Formula	Space group	System	Functional	Remark	Result	expt.
RhBi2	P21/c	-	DFT-r2SCAN	-	volume 24.8 A^3/atom	volume 24.14 Å³/atom (diffraction)
SrLaAsTe	R3m, #160	-	r2SCAN+rVV10	-	single-crystal elastic constant C11 92.3 GPa; single-crystal elastic constant C12 26.2 GPa; single-crystal elastic constant C13 33.9 GPa; single-crystal elastic constant C33 79.3 GPa; single-crystal elastic constant C44 39.3 GPa; single-crystal elastic constant C14 12.8 GPa	-
rhombohedral potassium niobate	-	holes	HSE06+SOC	-	thermopower at 600 K for a doping level of 1e+18 cm⁻³ 815 μV K⁻¹; thermopower at 600 K for a doping level of 1e+19 cm⁻³ 617 μV K⁻¹; thermopower at 600 K for a doping level of 1e+20 cm⁻³ 419 μV K⁻¹; thermopower at 600 K for a doping level of 1e+21 cm⁻³ 221 μV K⁻¹	-
CuMnI4	I-4, #82	-	r2SCAN+U+rVV10	-	Cu 3d electron count per atom (filled states) 9.7; centroid of the occupied Cu 3d PDOS (EF = 0) -1.95 eV; Mn 3d electron count per atom (filled states) 5.2; centroid of the occupied Mn 3d PDOS (EF = 0) -4.06 eV; I 5p electron count per atom (filled states) 5.4; centroid of the occupied I 5p PDOS (EF = 0) -2.12 eV	-
Ir2TiGe	Fm-3m, #225	-	DFT-r2SCAN	-	magnetic moment 0.50 Bohr magnetons per atom	-
c-boron nitride	-	nitrogen–boron divacancy	DFT-HSE06	-	(+/2+) level relative to the valence band maximum 1.16 eV; (+/2+) level's depth below the conduction band minimum 4.64 eV; (0/+) level relative to the valence band maximum 1.82 eV; (0/+) level's depth below the conduction band minimum 3.97 eV; (-/0) level relative to the valence band maximum 2.42 eV; (-/0) level's depth below the conduction band minimum 3.37 eV	-
Zr4CoP	P4/mcc, #124	-	DFT-r2SCAN	-	minimum Zr–Co interatomic distance 2.71 Å; closest P–P contact distance 2.73 Å	-
Ca3Cr2Si3O12	Ia-3d	-	revTPSS	-	E_f -2.83 eV/atom	formation enthalpy -6034.6 kJ/mol (uvarovite, 298 K)
InB4N3P2	Imm2, #44	-	DFT-PBEsol	-	me* 0.39 m₀	-
Pnma Co2Si(100) on P42/nmc Zn3P2(001)	-	-	r2SCAN+rVV10 with HSE06 band edges	this method failed a lab check: a barrier's change between two metals on one substrate	Schottky barrier Φn 0.53 eV; Schottky barrier Φp 0.64 eV	-
BaAl2Se2S2	Cccm, #66	-	r2SCAN+rVV10	-	K/μ 1.71; speed of longitudinal sound waves 4.20 km s⁻¹; S-wave velocity VS 2.41 km s⁻¹; average acoustic velocity 2.67 km s⁻¹; θD 265 K; lower limit of lattice thermal conductivity 0.56 W/mK	-
BaBi2Se4	Cmcm, #63	holes	HSE06+SOC	-	maximum S²σ/τ at room temperature 17 ×10¹⁰ W/(m K² s); maximum S²σ/τ at 600 K 33 ×10¹⁰ W/(m K² s); maximum S²σ/τ at 900 K 41 ×10¹⁰ W/(m K² s)	-